Computed values

r2SCAN+rVV10 run on BaCd2ZnTe4 (space group I-42m, no. 121) finished: net magnetization = 0.0 Bohr magnetons per atom
r2SCAN+rVV10 run on Cs4CdP2 (space group R-3m, no. 166) finished: electron effective mass in the ab plane = 0.33 m0, conduction-band effective mass along c = 0.29 m0
HSE06+D3 run on ordered Cd0.8Zn0.2Se (space group R3m, no. 160) finished: calculated lowest direct bandgap = 1.63 eV, calculated SOC-corrected band gap = 1.49 eV, ρ = 5.68 g/cm^3, decomposition energy ΔEd (compound minus competing phases) = 16 meV per atom
r2SCAN with HSE06 band edges run on MgAl2O4 spinel (space group Fd-3m, no. 227), hydrogen at an interstitial site (H(i)), in the growth regime where the defect forms most readily finished: formation energy in the +1 charge state with the Fermi level at the valence band maximum = -1.35 eV, formation energy in the 0 charge state with the Fermi level at the valence band maximum = 4.01 eV, formation energy in the -1 charge state with the Fermi level at the valence band maximum = 8.79 eV
r²SCAN run on La8Co3Ni2 (space group C2/m, no. 12) finished: nickel electric field gradient (Vzz) = -4.35 ×10²¹ V/m², nickel electric field gradient (EFG) asymmetry parameter = 0.71, unsigned quadrupole coupling constant (QCC) of Ni = 17.0 MHz, highest-frequency Ni NQR line = 9.21 MHz
r²SCAN run on FrLiZnS2 (space group I-4m2) finished: francium electric field gradient (Vzz) = -12.8 ×10²¹ V/m², francium electric field gradient (EFG) asymmetry parameter = 0.00, lithium electric field gradient (Vzz) = -0.011 ×10²¹ V/m², lithium electric field gradient (EFG) asymmetry parameter = 0.00, unsigned quadrupole coupling constant (QCC) of Li = 0.010 MHz, highest-frequency Li NQR line = 0.005 MHz
r2SCAN+rVV10 run on La8PtAs3Te4 (space group R-3m, no. 166) finished: dNN(La–Pt) = 3.00 Å, dNN(La–As) = 3.05 Å, dNN(La–Te) = 3.27 Å
HSE06 run on Rh5Ge2As (space group Pbam, no. 55) finished: calculated Eg = 0.0 eV
r2SCAN with HSE06 band edges run on Ag4CdSi2S7 (space group Cc, no. 9), phosphorus atom occupying a silicon lattice site (P(Si)), 4a site at (0.14, 0.19, 0.72) finished: (+1/0) donor level above the valence band = 1.41 eV, donor ionization energy (+1/0) = 0.97 eV, acceptor ionization energy (0/-1) = 1.42 eV, (0/-1) acceptor level below the conduction band = 0.96 eV
HSE06 run on Tl2YInBr6 (space group R3, no. 146) finished: calculated lowest direct bandgap = 3.40 eV, calculated SOC-corrected band gap = 3.16 eV, calculated min. direct gap (incl. SOC) = 3.26 eV
r²SCAN run on Rh2Se3 (space group Pbcn) finished: density of states at the Fermi level = 0.065 per eV per atom
r2SCAN+U run on CaCuF4 (space group I4_1/a, no. 88) finished: average volume per atom = 13 Å^3/atom [observed: CaCuF4 (I4/mcm): volume 12.43 Å³/atom (diffraction)]
optB88-vdW run on Pd3Hf (space group Pm-3m, no. 221) finished: calculated Eg = 0.0 eV
r²SCAN run on Cu2Al2TeS3 (11-1) surface (space group C2, no. 5), terminated by Cu over 2 S, from the bulk band edges finished: valence band maximum below the vacuum level = 5.6 eV
MGGAC run on TaSnS4 (space group P2_1/m, no. 11), antimony atom occupying a tantalum lattice site (Sb(Ta)), 1 in every 4 substituted finished: average DOS within approximately ±0.4 eV of the Fermi level = 0.244 states/eV per atom
r²SCAN run on ScPt12Sn3 (space group P4/mmm) finished: interband ε2 at 3 eV = 19, interband ε2 at 5 eV = 8.0
CHGNet 0.3.0 (machine-learned potential) run on LaRuSbO6 (space group P312, no. 149) finished: lowest zone-center optical phonon frequency (negative if imaginary) = 88.80 cm^-1
r2SCAN+rVV10 run on Ba6N3IBr2 (space group P-3m1, no. 164) finished: 4p orbital population per Br atom (occupied states) = 5.7, bromine 4p band centre (filled states only, valence band top at zero) = -4.21 eV
HSE06 run on BaTiO3 (space group Amm2), interstitial Ti (remark: By its imaginary polar vibration the perfect crystal would distort at 0 K, and these numbers are for the undistorted form) finished: zero-phonon line energy E_ZPL for capture of a hole by the defect with charge +3 = 2.21 eV, Franck–Condon shift for hole capture at charge +3 = 0.84 eV, emission peak energy for radiative hole capture in charge state +3 = 1.37 eV, emission linewidth at 300 K for hole capture by the +3 charge state = 0.61 eV
r²SCAN run on LaPdPtIn (space group P-6m2, no. 187) (remark: metallic, and in good metals electrons carry most of the heat) finished: B/G = 2.88, longitudinal wave velocity = 3.70 km/s, transverse elastic wave velocity vt = 1.80 km/s, average sound velocity = 2.02 km/s, Debye temperature θD = 215 K, κL,min = 0.52 W/m-K
r²SCAN run on Fr3Rb2AtO6 (space group C2/m) finished: conduction-band density-of-states effective mass = 0.50 m0, conduction-band effective DOS at 300 K = 8.8e+18 cm⁻³, energy separation between the two lowest conduction bands = 2.57 eV, effective mass (holes) = 6.2 m0, density-of-states mass md* for holes = 16 m0, effective density of states at the valence band edge at 300 K = 1.6e+21 cm⁻³
PBEsol run on Ba2MgSeO6 (space group Fm-3m, no. 225) finished: average volume per atom = 12 Å^3/atom
r2SCAN+rVV10 run on InIrCl6 (space group C2, no. 5) finished: effective hole mass parallel to a = 1.5 m0, out-of-plane hole effective mass (⊥ ab) = 2.3 m0, hole effective mass along [010] = 7.4 m0
r²SCAN run on La3BeVS7 (space group P6_3, no. 173) finished: B/G = 2.01, longitudinal wave velocity = 4.78 km/s, transverse elastic wave velocity vt = 2.62 km/s, average sound velocity = 2.92 km/s, Debye temperature θD = 308 K, κL,min = 0.70 W/m-K
r2SCAN+rVV10 shifted to the HSE06 gap run on C22H36N6NiO2S4 (space group P-1, no. 2) finished: RI (long-wavelength limit) = 1.90, ε_inf = 3.60, n at 589 nm = 2.34, zero-frequency electronic birefringence Δn(0) = 0.576, birefringence (λ = 589 nm) = 1.543, direct optical absorption onset E_onset at 1 μm⁻¹ = 2.27 eV
r²SCAN run on ordered CuTe0.75S0.25 (space group Pmn2_1, no. 31) finished: dNN(Cu–S) = 2.22 Å, dNN(Cu–Te) = 2.53 Å
HSE06+D3(BJ) run on N2SeS2O2 (space group C2/c), at 0.5 GPa finished: lowest zone-center optical phonon frequency (negative if imaginary) = 35.97 cm^-1
r2SCAN+U run on PbMn(SO4)2 (space group P4_32_12, no. 96) finished: ω_max = 1216 cm^-1, highest LO phonon frequency at Γ = 1216 cm^-1, average phonon frequency = 462 cm^-1, TD derived from the average phonon frequency = 885 K, largest phonon band gap = 325 cm^-1, zero-point energy correction = 85.8 meV per atom
r²SCAN run on LaRhPdSnAs (space group P4/nmm, no. 129) finished: resistivity–mean free path product along the worst axis = 29.7 ×10⁻¹⁶ Ω m²
r2SCAN+rVV10 shifted to the HSE06 gap run on LiIn(IO3)4 (space group P-1, no. 2) finished: n(589 nm) at 33° from the a axis = 1.97, n(589 nm) at 34° from c = 2.05, RI at 589 nm (vibration direction 3° from b) = 2.17
r2SCAN+rVV10 run on Na3NpPu2Se6 (space group C2/m) finished: Np atomic magnetic moment μ(Np) = 3.71 μ_B, Pu atomic magnetic moment μ(Pu) = 4.84 μ_B
r2SCAN+U+rVV10 run on Cs6Fe3Br14 (space group P1) finished: 5p orbital population per Cs atom (occupied states) = 6.0, cesium 5p band centre (filled states only, valence band top at zero) = -7.44 eV, 3d orbital population per Fe atom (occupied states) = 6.0, iron 3d band centre (filled states only, valence band top at zero) = -5.64 eV, 4p orbital population per Br atom (occupied states) = 5.6, bromine 4p band centre (filled states only, valence band top at zero) = -2.14 eV